Calculated properties

Ge2 Mg2 S3 Te1 in Cm was studied in HSE06, where its computed minimum vertical band gap equals 1.468 eV. Within DD-RSH-CAM, Ba1 Mg1 O1 S1 in P63mc is found to have a computed minimum vertical band gap of 5.783 eV. Within HSE06, Cs2SrMg2S4 in C2/m (-1.6% biaxial strain in the (001) plane) is found to have a computed minimum vertical band gap of 3.784 eV, a strain energy per atom of 3.112 meV/atom and an average in-plane stress (σ_xx + σ_yy)/2 (tensile > 0) of -1.066 GPa. Within HSE12s+SOC, Au1 Ba2 N1 in R-3m is found to have a computed minimum vertical band gap of 1.149 eV and a directional harmonic mean hole mass ⟨1/m_h*⟩⁻¹ of 0.464 mₑ. AgAuCl4 (silver tetrachloroaurate) in C2/m (uniaxially strained by +3% along [001]) was studied in r2SCANh, where its computed minimum vertical band gap equals 1.864 eV. Within LDA, α-vanadium pentoxide is found to have a computed minimum vertical band gap of 2.063 eV. Experimentally, it has a smallest direct gap of 2.3 eV (powder, diffuse reflectance). Li2 S3 Se1 Sn1 Zn1 in P1 was studied in HSE06, where its computed minimum vertical band gap equals 3.122 eV and its directional harmonic mean hole mass ⟨1/m_h*⟩⁻¹ equals 0.608 mₑ. Within r2SCAN50, Al3 Ga2 In1 Sb6 in P3m1 ((11-20) in-plane biaxial strain of +2%, no out-of-plane cell relaxation) is found to have a computed minimum vertical band gap of 2.532 eV. Within BEEF-vdW, γ-gallium selenide (+1.6% [11-20] uniaxial strain, lateral dimensions fixed) is found to have a computed minimum vertical band gap of 0.777 eV. Measurements on unstrained GaSe (R3m) find a band gap of 2.0 eV. The (100) face of As2 In3 P1 in I-4m2 (6.4 Å thick) was studied in HSE06, where its computed minimum vertical band gap equals 1.593 eV. Measurements on bulk As2 In3 P1 (alloy, F-43m) find a band gap of 0.7 eV (0 K, transmission edge and photoluminescence). Within PBEsol, YbIn2O4 in C2/m (+3% shear strain between [0001] and [1-100]) (remark: doubtful: it relaxed to a cell whose proportions differ from the given one's by over 8%; 4f levels left out) is found to have a computed minimum vertical band gap of 0.578 eV. Within HSE06, As3 Ga2 K2 in P21/c (uniaxially strained by +2.25% along [100]) is found to have a computed minimum vertical band gap of 1.730 eV, a directional harmonic mean hole mass ⟨1/m_h*⟩⁻¹ of 0.383 mₑ, a strain energy per atom of 2.735 meV/atom and a uniaxial stress (tension positive) of 1.460 GPa. S (sulfur) in C2221 ((001) biaxial strain, ε = -1.5%) was studied in DD-RSH-CAM, where its computed minimum vertical band gap equals 3.455 eV. C5H12Cl2N4OZn in P-1 (at 6 GPa) was studied in HSE06+D3(BJ), where its computed minimum vertical band gap equals 5.633 eV. Within HSE06, Br4 I1 Tl5 in C2/m ((001) in-plane biaxial strain of +3%, no out-of-plane cell relaxation) is found to have a computed minimum vertical band gap of 3.046 eV. Ge1 Hf1 N2 O1 in I4mm was studied in HSE06, where its computed minimum vertical band gap equals 2.135 eV. Within DSH+SOC, La1 Lu1 O6 Y2 in P3m1 is found to have a computed minimum vertical band gap of 6.976 eV. Within PBEsol, Au1 Bi1 Cs2 in Cmcm ((100) biaxial strain, ε = -1.5%) is found to have a computed minimum vertical band gap of 0.980 eV. Within r2SCAN+D3(BJ), a 2D sheet of Ca1 I6 Th1 in C2/m (1 monolayer) is found to have a computed minimum vertical band gap of 3.306 eV. Within HSE12s, uzonite (tetraarsenic pentasulfide) is found to have a computed minimum vertical band gap of 2.941 eV. Sr2ScAgF8 in I4/mmm was studied in HSE06, where its computed minimum vertical band gap equals 5.304 eV. Within HSE06@PBE, BeCd2SeTe2 in P3m1 is found to have a computed minimum vertical band gap of 1.308 eV. Ba1 Bi1 Li1 in P63/mmc (applied [0001]–[1-100] shear of +5.4%) was studied in GLLB-SC, where its computed minimum vertical band gap equals 1.425 eV. C4H5NO4Se in P-1 (uniaxially strained by +2.4% along [010]) was studied in DD-PBE0, where its computed minimum vertical band gap equals 5.613 eV. Within r2SCANh, Li1 Sc1 Se2 in P-3m1 is found to have a computed minimum vertical band gap of 2.955 eV. Au1 Cd1 F5 in P-1 ((001) biaxial strain, ε = -0.75%) was studied in CAM-B3LYP, where its computed minimum vertical band gap equals 7.872 eV. Within HSE06, BaZnO2 (barium zincate) in Cmcm ((001) in-plane biaxial strain of -1.5%, no out-of-plane cell relaxation) is found to have a computed minimum vertical band gap of 4.065 eV, a strain energy per atom of 6.012 meV/atom and an average in-plane stress (σ_xx + σ_yy)/2 (tensile > 0) of -4.290 GPa. Within HSE06, BiNbO4 (bismuth niobate) in C2/c is found to have a computed minimum vertical band gap of 3.868 eV. Experiment gives BiNbO4 (P-1) an optical gap of 3.36 eV (at an unstated temperature, by diffuse reflectance, on a polycrystal). Ba2 Ge1 Mg2 Si1 in Pmc21 was studied in r2SCAN, where its computed minimum vertical band gap equals 0.267 eV. Within HSE06, Br5 Cs2 I1 Ti1 in I4mm ((110) biaxial strain, ε = -1%) is found to have a computed minimum vertical band gap of 2.344 eV. CSe2 (carbon diselenide) in P42/mnm was studied in HSE12s, where its computed minimum vertical band gap equals 2.990 eV. Within PBEsol0, Al1 Fe3 In1 Si3 in P-1 ((001) biaxial strain, ε = +2%) (remark: doubtful) is found to have a computed minimum vertical band gap of 1.611 eV.